{"formula": "Zn₂NiSeO₆", "sg": "C2/c", "xc": "r²SCAN+U", "calculated band gap [eV]": 1.37}
{"formula": "La₆MnTe₂", "sg": "P6̄2m", "case": "double counting: fixed, bands: r2scan, kelvin: 600", "xc": "r²SCAN+DMFT at 600 K with a fixed double counting, paramagnetic", "band gap of the paramagnetic state from DMFT [eV]": 0.0, "long-time local moment from DMFT [μB]": 3.01, "DMFT instantaneous local magnetic moment [μB]": 3.34}
{"formula": "2H-CuAlO2", "sg": "P63/mmc", "measured": "CuAlO2 (delafossite, R-3m): thermal conductivity = 3.5 W/(m K) (298 K), thermal conductivity = 3.5 W/(m K) (298 K, bulk material)", "xc": "PBEsol", "wavenumber of the lowest-lying optical phonon at the Brillouin zone centre (negative if imaginary) [1/cm]": 71.51, "Tr(κL)/3 at room temperature [W/m·K]": 60.39, "κ_lat ⊥ c at room temperature [W/m·K]": 53.84, "κL,c(300 K) [W/m·K]": 73.47, "average κL at room temperature (isotopically pure) [W/m·K]": 61.22}
{"formula": "Sc₂AlSe", "sg": "R3̄m", "xc": "r2SCAN", "V/N [Å3/atom]": 21.1}
{"formula": "Ag3CuSe2", "sg": "R32", "case": "-1.5% biaxial strain in the (11-20) plane", "xc": "PET-OMAD-S (machine-learned potential)", "V/N [Å3/atom]": 20.0}
{"formula": "ZrAuIn", "sg": "P6₃/mmc", "case": "(112̄0) facet, 9.6 Å thin film", "xc": "PBEsol", "vacuum work function [eV]": 4.33}
{"formula": "CaBi2TeO8", "sg": "Cmmm", "xc": "r2SCAN", "mean atoms-in-molecules (AIM) charge on Ca [e]": 1.63, "mean atoms-in-molecules (AIM) charge on Bi [e]": 2.29, "mean atoms-in-molecules (AIM) charge on Te [e]": 3.39, "mean atoms-in-molecules (AIM) charge on O [e]": -1.20}
{"formula": "KCu₃S₂", "sg": "C2/m", "xc": "r2SCAN", "avg. Bader vol. (K) [Å^3]": 20.2, "avg. Bader vol. (Cu) [Å^3]": 12.7, "avg. Bader vol. (S) [Å^3]": 24.1}
{"formula": "BaPbTa₂O₆", "sg": "P4/mmm", "case": "under biaxial strain of -2% in the (001) plane", "xc": "r2SCAN", "V/N [Å3/atom]": 13.2}
{"formula": "CuAlTe2", "sg": "I-42d", "xc": "HSE06+D3", "net magnetic moment μ [μB per atom]": 0.00}
{"formula": "Li₂BeSiO₄", "sg": "Pc", "case": "electron transport", "xc": "HSE06+SOC", "maximum power factor divided by relaxation time at room temperature [×10¹⁰ W/(m K² s)]": 3.1, "maximum power factor divided by relaxation time at 600 K [×10¹⁰ W/(m K² s)]": 8.6, "maximum power factor divided by relaxation time at 900 K [×10¹⁰ W/(m K² s)]": 15}
{"formula": "K₂MnS₂", "sg": "Ibam", "xc": "r²SCAN+rVV10 shifted to the HSE06 gap", "a-axis refractive index at 589 nm": 2.01, "RI at 589 nm (along b)": 1.98, "RI at 589 nm (along c)": 2.13}
{"formula": "Ti7MnFe16Si8", "sg": "R3m", "xc": "r2SCAN", "elastic shear modulus [GPa]": 161, "Young's modulus (Y) [GPa]": 397}
{"formula": "TiCoIrGa", "sg": "F-43m", "xc": "r2SCAN", "maximum spin moment within an atomic sphere [μB]": 1.47}
{"formula": "C6H6N4O3Pb", "sg": "P-1", "case": "electrons", "xc": "HSE06+SOC", "remark": "The electrons are so heavy that they may hop rather than move in bands, which the calculation assumes", "Seebeck coefficient S at T = 600 K and doping concentration 1e+18 cm⁻³ [μV K⁻¹]": -760, "Seebeck coefficient S at T = 600 K and doping concentration 1e+19 cm⁻³ [μV K⁻¹]": -561, "Seebeck coefficient S at T = 600 K and doping concentration 1e+20 cm⁻³ [μV K⁻¹]": -362, "Seebeck coefficient S at T = 600 K and doping concentration 1e+21 cm⁻³ [μV K⁻¹]": -152}
{"formula": "In₂BNAs₂", "sg": "Cm", "case": "at the lattice parameters of In₂BNP₂", "xc": "PET-OMat-S (machine-learned potential)", "wavenumber of the lowest-lying optical phonon at the Brillouin zone centre (negative if imaginary) [1/cm]": 41.94}
{"formula": "UOSeI", "sg": "R3m", "xc": "r²SCAN+rVV10", "calculated band gap [eV]": 0.08}
{"formula": "Ba₃(PO₄)₂", "sg": "R3̄m", "case": "electron transport", "xc": "r²SCAN+SOC", "Seebeck coefficient S at T = 900 K and doping concentration 1e+18 cm⁻³ [μV K⁻¹]": -752, "Seebeck coefficient S at T = 900 K and doping concentration 1e+19 cm⁻³ [μV K⁻¹]": -553, "Seebeck coefficient S at T = 900 K and doping concentration 1e+20 cm⁻³ [μV K⁻¹]": -356, "Seebeck coefficient S at T = 900 K and doping concentration 1e+21 cm⁻³ [μV K⁻¹]": -167}
{"formula": "diamond cubic Si", "sg": "Fd-3m", "case": "Ga on Si's site next to interstitial H", "xc": "HSE06", "pair binding energy (EF at the VBM, positive means attraction) [eV]": 1.00, "pair binding energy (EF at midgap, positive means attraction) [eV]": 1.00, "pair binding energy (EF at the CBM, positive means attraction) [eV]": 0.30, "pair binding energy (neutral defects, positive means attraction) [eV]": 1.95}
{"formula": "LaIrSn₂", "sg": "Cmcm", "xc": "r2SCAN", "elastic constant C11 [GPa]": 178, "elastic constant C12 [GPa]": 62.2, "elastic constant C13 [GPa]": 106, "elastic constant C22 [GPa]": 112, "elastic constant C23 [GPa]": 60.5, "elastic constant C33 [GPa]": 139}
{"formula": "Cu₂GeS₃", "sg": "Imm2", "case": "positive charge carriers (holes)", "xc": "r²SCAN+SOC", "remark": "The undoped crystal's own electrons and holes change the coefficient by 10 μV/K or more up to 10²⁰ per cm³ at 300 K, up to 10²⁰ at 600 K and up to 10²¹ at 900 K, and the second set's often at heavier doping and lower temperature too. Those values, of which some even have their sign reversed, hang on the overlap, and on giving electrons and holes the same relaxation time. r2SCAN can close a real gap. HSE06 gives these bands a gap of 0.65 eV", "Seebeck coefficient S at room temperature and doping concentration 1e+18 cm⁻³ [μV K⁻¹]": -4, "Seebeck coefficient S at room temperature and doping concentration 1e+19 cm⁻³ [μV K⁻¹]": 17, "Seebeck coefficient S at room temperature and doping concentration 1e+20 cm⁻³ [μV K⁻¹]": 103, "Seebeck coefficient S at room temperature and doping concentration 1e+21 cm⁻³ [μV K⁻¹]": 34}
{"formula": "Nb₂N₃", "sg": "Pnma", "measured": "bulk modulus = 300 GPa (compression in a diamond anvil cell)", "xc": "r2SCAN", "B0 [GPa]": 327}
{"formula": "LiNpBr6", "sg": "R-3", "xc": "r²SCAN+U", "formation energy per atom [eV per atom]": -1.35}
{"formula": "SrLaMg₂Ni", "sg": "P4/mmm", "xc": "r2SCAN", "unscreened plasma frequency [eV]": 3.30, "Fermi velocity vF (rms) [×10⁵ m/s]": 4.89, "ρ·λ [×10⁻¹⁶ Ω m²]": 23.4, "smallest intraband plasma frequency [eV]": 2.87, "highest plasma frequency ωp in any direction [eV]": 4.03, "electrical resistivity times electron mean free path (ρ·λ) for transport along the best axis [×10⁻¹⁶ Ω m²]": 16.0}